{"formula": "BaSb2O6 (10-12) [P-31m] covered by Ni (100) [Fm-3m]", "xc": "r2SCAN+rVV10", "remark": "this method failed a lab check: work of separation", "interfacial work of separation [J/m2]": 1.79}
{"formula": "La3Au2", "sg": "I4/mmm", "xc": "DFT (r2SCAN)", "average volume per atom [Å³/atom]": 29.4}
{"formula": "AsOF", "sg": "P21", "xc": "r2SCAN+rVV10 and r2SCAN", "elastic stiffness C44 [GPa]": 27.2, "elastic stiffness C55 [GPa]": 5.9, "elastic stiffness C66 [GPa]": 10.3, "elastic stiffness C15 [GPa]": -1.5, "elastic stiffness C25 [GPa]": -5.4, "elastic stiffness C35 [GPa]": -7.8}
{"formula": "Mg2CdHgZnTe5", "sg": "Cm", "xc": "DFT (PBEsol)", "B0 [GPa]": 40}
{"formula": "Ho7FeI12", "sg": "R-3", "xc": "hybrid DFT (HSE06)", "remark": "4f levels left out", "calculated energy gap [eV]": 0.52}
{"formula": "Sr16V8O31", "sg": "P1", "xc": "r2SCAN+U", "shear modulus G [GPa]": 71.6, "Young's modulus [GPa]": 180, "Poisson's ratio σ": 0.26, "ρ_calc [g cm⁻³]": 5.12, "bulk modulus (K) [GPa]": 124, "universal anisotropy factor AU": 0.05}
{"formula": "Zr4InC2Bi", "sg": "P-6m2", "xc": "DFT (r2SCAN)", "B0 [GPa]": 126}
{"formula": "P-4m2 Si3Ge(110) [diamond structure (100)] on C2/m Gd3BiO3(100)", "xc": "r2SCAN+rVV10 with HSE06 band edges", "remark": "4f levels left out", "valence band offset Ev(film) − Ev(substrate) [eV]": -0.82, "conduction band offset Ec(film) − Ec(substrate) [eV]": -0.62}
{"formula": "CuCoCrF6", "sg": "P-31c", "xc": "r2SCAN+U", "on-site magnetic moment m_Cu [μB]": -0.06, "on-site magnetic moment m_Co [μB]": 2.64, "on-site magnetic moment m_Cr [μB]": 2.49, "on-site magnetic moment m_F [μB]": 0.04}
{"formula": "Na2PtSe2", "sg": "Cmc21", "case": "substitutional F impurity at the Se site (F_Se), 4a (0, 0.05, 0.26)", "xc": "r2SCAN with HSE06 band edges", "donor level (+/0) above Ev [eV]": 0.70, "donor level (+/0) below Ec [eV]": 1.12, "acceptor level (0/-) above Ev [eV]": 0.78, "acceptor level (0/-) below Ec [eV]": 1.04}
{"formula": "MnAsO4·H2O", "sg": "C2/c", "xc": "r2SCAN+U", "average volume per atom [Å³/atom]": 10.7, "measured": "volume 9.94 Å³/atom (4 K, diffraction)"}
{"formula": "Ca2MoO5(100) surface", "sg": "C2", "case": "8.6 Å thick", "xc": "hybrid DFT (HSE06)", "calculated energy gap [eV]": 4.30}
{"formula": "GeAsP", "sg": "P21", "xc": "r2SCAN+rVV10", "electron occupation of the 4s subshell per germanium atom": 1.3, "occupied Ge 4s band center relative to the valence band maximum [eV]": -9.10, "electron occupation of the 4p subshell per germanium atom": 2.5, "electron occupation of the 4s subshell per arsenic atom": 1.7, "occupied As 4s band center relative to the valence band maximum [eV]": -10.41, "electron occupation of the 4p subshell per arsenic atom": 3.3}
{"formula": "BiCuO2", "sg": "P21/m", "xc": "r2SCAN+rVV10", "pressure coefficient of the highest-frequency mode [cm-1/GPa]": 5.7, "mode gamma of the highest-energy phonon": 0.46, "minimum phonon Gruneisen parameter with a low-frequency cutoff of 50 cm-1": -0.68, "B [GPa]": 53}
{"formula": "NaInSb", "sg": "P-3m1", "xc": "DFT (r2SCAN)", "shear modulus G [GPa]": 17, "Young's modulus [GPa]": 44}
{"formula": "Bi2SeS2", "sg": "Immm", "case": "electron carriers", "xc": "HSE06 with spin–orbit coupling", "peak relaxation-time-normalized power factor at 300 K [×10¹⁰ W/(m K² s)]": 8.0, "peak relaxation-time-normalized power factor at 600 K [×10¹⁰ W/(m K² s)]": 23, "peak relaxation-time-normalized power factor at 900 K [×10¹⁰ W/(m K² s)]": 42}
{"formula": "NiPtO2", "sg": "R-3m", "xc": "r2SCAN+U", "DOS at EF with SOC [per eV per atom]": 0.37}
{"formula": "Ti4AlSb", "sg": "C2/m", "xc": "DFT (r2SCAN)", "electron occupation of the 5p subshell per antimony atom": 3.7, "DOS-weighted average of E − EF over occupied Sb 5p states [eV]": -4.05}
{"formula": "Hf3ZrCN3", "sg": "P3m1", "xc": "DFT (PBEsol)", "D(E) averaged from about 0.2 eV below to about 0.2 eV above EF [states/eV per atom]": 0.250, "Voigt–Reuss–Hill shear modulus [GPa]": 163.4, "Young's modulus (Voigt–Reuss–Hill average) [GPa]": 406.0, "single-crystal elastic constant C11 [GPa]": 513.9, "single-crystal elastic constant C12 [GPa]": 156.3, "single-crystal elastic constant C13 [GPa]": 113.9}
{"formula": "Mg3Ti4Co4Cu3Sb7", "sg": "R3", "xc": "DFT (r2SCAN)", "net spin moment [μ_B/atom]": 0.00}
{"formula": "Nb2NiS5", "sg": "C2/m", "xc": "DFT (r2SCAN)", "net spin moment [μ_B/atom]": 0.00}
{"formula": "SrYBS4", "sg": "P21/m", "xc": "r2SCAN with spin–orbit coupling", "energy separation of the spin-split valence bands [meV]": 0.00, "α (VB spin splitting) [eV Å]": 0.00, "spin splitting of the conduction band [meV]": 0.00, "linear spin-splitting coefficient of the conduction band [eV Å]": 0.00}
{"formula": "antifluorite K2ReCl6", "xc": "GW (G0W0@r2SCAN)", "calculated minimum direct band gap [eV]": 3.70, "VBM quasiparticle weight Z": 0.77, "CBM quasiparticle weight Z": 0.78}
{"formula": "U3Ni2P4", "sg": "C2/m", "xc": "DFT (r2SCAN)", "U-6d N(EF) per eV per U atom": 0.25, "U-5f N(EF) per eV per U atom": 1.20, "Ni-3d N(EF) per eV per Ni atom": 0.65, "P-3p N(EF) per eV per P atom": 0.19}